First-principles data

compound & space group & system & functional & remark & result & experimental value \\
\hline
Re(0001) in contact with GaN(11$\bar{2}$0) & - & - & r2SCAN+rVV10 & this method failed its lab check & W$_{sep}$ 2.37 J/m²; min(W$_{sep}$, 2γ_metal) 2.37 J/m²; Young contact angle θ$_{Y}$ 105 ° & - \\
Pb$_{2}$SrBaO$_{6}$ & Pmc2$_{1}$, No. 26 & - & r2SCAN+rVV10 & - & net magnetization 0.0 μB/atom & - \\
ZnPb$_{2}$S$_{3}$ & C2/m, No. 12 & - & SevenNet-l3i5 (machine-learned potential) & - & lowest zone-centre optic mode frequency (negative when imaginary) -132.6 cm-1 & - \\
Mg$_{3}$PBr$_{3}$ & Pm$\bar{3}$m, No. 221 & - & r²SCAN & - & hole effective mass (harmonic mean over directions) 0.591 m_e & - \\
glassy Al$_{2}$O$_{3}$-ZrO$_{2}$-SiO$_{2}$-MgO (27 mol% ZrO$_{2}$, 25.7 mol% SiO$_{2}$ and 12.2 mol% MgO, balance Al$_{2}$O$_{3}$) & - & - & r2SCAN+rVV10 & a learned potential made the glass & mean Born charge of Al 2.85 e; mean Born charge of Mg 2.08 e; mean Born charge of O -1.95 e; mean Born charge of Si 3.27 e; mean Born charge of Zr 4.57 e & - \\
MnMg$_{2}$Lu$_{3}$S$_{8}$ & R$\bar{3}$m, No. 166 & - & r²SCAN & - & volume per atom 22 Å³/atom & - \\
(01$\bar{1}$2) VKCs$_{2}$F$_{6}$ surface & R$\bar{3}$m, No. 166 & outermost layer half a plane of Cs, subsurface F & r2SCAN+U & - & energy of occupied surface states above the valence band maximum 0.12 eV; half the trace of the surface stress tensor (tensile positive) 0.3 N/m & - \\
Al$_{6}$CuNiIr$_{2}$ & Amm2, No. 38 & - & LDA & doubtful: it includes the strain energy of another functional's geometry & enthalpy of formation -0.6 eV/atom & - \\
Bi$_{5}$Pd$_{2}$Ba$_{4}$ & P2/m, No. 10 & - & r2SCAN+rVV10 & - & maximum ρλ over the transport axes 70.0 ×10⁻¹⁶ Ω m² & - \\
Ru$_{2}$Cs$_{4}$OCl$_{10}$ & Pbca, No. 61 & - & r2SCAN+rVV10 & - & enthalpy of formation -1.6 eV/atom & - \\
Hg$_{2}$Te & R3m, No. 160 & - & r2SCAN+rVV10 & - & density 9.16 g cm⁻³; energy relative to the most stable decomposition products 53 meV per atom; atomization energy per atom 1.38 eV/atom; D(E$_{F}$) 0.27 per eV per atom & - \\
V$_{2}$KIO$_{8}$ & C2/m, No. 12 & - & r²SCAN & - & calculated smallest direct gap including spin–orbit coupling (SOC) 2.14 eV & - \\
Li$_{2}$RbSbS$_{4}$ & I$\bar{4}$2m, No. 121 & - & r2SCAN+rVV10 & - & average electron effective mass 0.75 m_e & - \\
FeRh3Ir & P21/m & - & r²SCAN & - & largest sphere-integrated spin magnetisation 3.30 Bohr magnetons & - \\
SnAg$_{2}$Mn & Fm$\bar{3}$m, No. 225 & - & MS2 & doubtful: it includes the strain energy of another functional's geometry & enthalpy of formation 0.1 eV/atom & - \\
Al$_{3}$MgNOF$_{12}$ & P1, No. 1 & - & BSE on r2SCAN & - & O K-edge linear dichroism 14.82 Mb; BSE core-exciton binding energy of the first O K-edge peak 7.6 eV & - \\
Mo$_{4}$Nb$_{2}$Ti$_{5}$ & P$\bar{1}$, No. 2 & - & r²SCAN & - & absorption cross section per particle volume (C$_{abs}$/V) for a small sphere immersed in water, 400 to 700 nm 13 μm²/μm³; absorption cross section per particle volume (C$_{abs}$/V) for a small sphere immersed in water, 700 to 1350 nm 3.7 μm²/μm³ & - \\
Nb$_{3}$TaLi$_{4}$O$_{12}$ & R3, No. 146 & at 600 K & r²SCAN & - & lattice thermal conductivity 2.2 W m-1 K-1; lattice contribution to thermal conductivity in the isotopically pure limit 2.2 W m-1 K-1; lattice contribution to the thermal conductivity with 100 nm grains 2.1 W m-1 K-1; thermal diffusivity due to phonons 0.61 mm²/s; constant-volume volumetric heat capacity ρc_v 3.62 MJ/(m³ K); heat-capacity-weighted anharmonic phonon linewidth as a percentage of frequency 7.7 & - \\
cubic Laves phase Al$_{2}$Er & - & - & r²SCAN & - & real part ε$_{1}$ of the complex permittivity for 633 nm light 3.6; optical dielectric constant (imaginary part, 633 nm) 39 & - \\
Fe$_{3}$VP$_{4}$O$_{16}$ & Pm, No. 6 & - & r2SCAN+U & - & P–O nearest-neighbor distance 1.51 angstrom; Fe–O nearest-neighbor distance 1.92 angstrom; V–O nearest-neighbor distance 1.92 angstrom & - \\
CoFe$_{3}$ & Cmmm, No. 65 & - & r²SCAN & without LO-TO splitting & maximum zone-center phonon frequency (no LO-TO splitting) 317 cm-1 & - \\
In3AlO6 & Ia-3 & (111) surface & G0W0@r2SCAN, with the vacuum from r2SCAN & - & ionisation energy of the most stable surface (G₀W₀) 7.93 eV; electron affinity χ of the lowest-energy surface from G_0W_0 4.36 eV & - \\
FeNi$_{4}$S$_{4}$ & I$\bar{4}$2m, No. 121 & - & r2SCAN + spin-orbit coupling & - & S orbital moment for magnetization along the c axis -0.003 Bohr magnetons; orbital magnetic moment of sulfur with spins along the a axis -0.003 Bohr magnetons & - \\
InPd$_{2}$Tm$_{2}$ & P4/mbm, No. 127 & - & r²SCAN & - & absolute value of the nuclear quadrupole coupling constant of indium 185 MHz; max. NQR freq. (In) 30.8 MHz & - \\
Cu$_{2}$MgTe$_{2}$ & R$\bar{3}$m, No. 166 & - & GGA-PBEsol & - & average electron effective mass 0.07 m_e & - \\
C$_{23}$H$_{29}$O$_{4}$P & P1, No. 1 & - & r2SCAN + spin-orbit coupling & - & spin splitting of the valence band 0.00 meV; conduction-band spin splitting 0.00 meV & - \\
tetragonal YbLiF$_{4}$ & - & - & r²SCAN & - & site-projected magnetic moment of Yb 0.97 Bohr magnetons & ordered moment = 1.9 μB (for Yb, give or take 0.1, at 0.05 K, by neutron diffraction, on a powder) \\
KAu3SeS & P3m1 & - & r2SCAN+rVV10 & - & enthalpy of formation -0.4 eV/atom & - \\
Sn$_{2}$ZnSe$_{4}$ & C2, No. 5 & - & r2SCAN+rVV10 and r2SCAN & - & maximum thickness-shear electromechanical coupling coefficient k² 4.3 %; maximum clamped-film piezoelectric constant e$_{31}$,f 0.41 C/m²; energy-harvesting figure of merit FOM_max 1.5 GPa & - \\
SnHgAg$_{2}$SeS$_{3}$ & Cm, No. 8 & - & HSE06 + spin-orbit coupling & - & Seebeck coefficient along the most conductive principal axis at 600 K without doping -285 μV/K; Seebeck coefficient along the most conductive principal axis at 900 K without doping -199 μV/K; Seebeck coeff. (intrinsic, 2nd most conductive direction, 600 K) -575 μV/K; Seebeck coeff. (intrinsic, 2nd most conductive direction, 900 K) -399 μV/K; Seebeck coefficient S of the undoped material at 600 K along the principal axis of lowest conductivity -606 μV/K; Seebeck coefficient S of the undoped material at 900 K along the principal axis of lowest conductivity -373 μV/K & - \\
AsP$_{3}$ & Pm, No. 6 & at 300 K & r2SCAN+rVV10 & - & median phonon group velocity (heat-carrying modes, κ$_{max}$ direction) 2.5 km s⁻¹; median relaxation time τ of the heat carriers in the direction of maximum thermal conductivity 6.3 ps & - \\
CeBa$_{6}$O$_{8}$ & Fm$\bar{3}$m, No. 225 & - & HSE06 & - & calculated band gap E$_{g}$ 4.2 eV & - \\